Simulation summary

[HSE] PdNiAs6 (C2/m, no. 12): calculated VBM–CBM gap = 0.00 eV
[G0W0 with spin-orbit coupling] SnGeS2 (P21, no. 4): calculated VBM–CBM gap = 2.19 eV
[r²SCAN] NaAuN4O12 (P21/c, no. 14): calculated VBM–CBM gap = 2.65 eV
[HSE] Pt3PdNi7 (P1, no. 1): calculated VBM–CBM gap = 0.00 eV
[HSE] GeCO4 (I-4): calculated VBM–CBM gap = 6.93 eV
[r2SCAN+rVV10] LaSe2 (P21/c): calculated VBM–CBM gap = 0.44 eV; vs experiment: LaSe2 (P21/c): band gap = 1.06 eV (film, optical transmission)
[GW (G0W0@r2SCAN)] Sr4TeS3 (R-3m): calculated VBM–CBM gap = 3.18 eV
[HSE] Pd2YSr (Pm, no. 6): calculated VBM–CBM gap = 0.00 eV
[HSE] VTiAs (100) surface (P4/nmm, no. 129), d_slab = 8.9 Å: calculated VBM–CBM gap = 0.00 eV
[rev-vdW-DF2] TaNb5C3S6 (Cm): calculated VBM–CBM gap = 0.00 eV
[GGA-PBEsol] iron monoboride (Pnma, no. 62), 90° spiral spin structure: calculated VBM–CBM gap = 0.00 eV; vs experiment: FeB (Pnma): band gap = 0 eV (a metal, no gap)
[HSE] PbGe2I6 (R-3m): calculated VBM–CBM gap = 2.54 eV